As measured, unstrained Y2S3 (P21/m) has a volume of 23.57 Å³/atom (293 K, diffraction). Within DFT-r2SCAN, yttrium sulfide (Fddd) ((001) plane strained biaxially by -2%) is found to have a volume of 25.3 A^3/atom.

Within DFT-r2SCAN, CdBeS2 (Pmc21) is found to have a ratio of bulk to shear moduli (K/G) of 2.33, a longitudinal wave speed c_L of 5.42 km/s, a shear-wave speed c_s of 2.83 km/s, a mean sound speed of 3.17 km/s, a θ_Debye of 352 K and a minimum lattice thermal conductivity κ_min of 0.86 W m-1 K-1.

Within DFT-PBEsol, Co3PdGe4 (C2/m) is found to have a softest optical mode frequency at q = 0 (negative if unstable) of 65.06 1/cm.

Within DFT-r2SCAN, α-Ga4GeO8 (C2/m) (for T = 300 K) is found to have an a-axis lattice thermal conductivity of 9.3 W m-1 K-1, a lattice thermal conductivity along the b axis of 23 W m-1 K-1 and a lattice part of the thermal conductivity along c of 12 W m-1 K-1.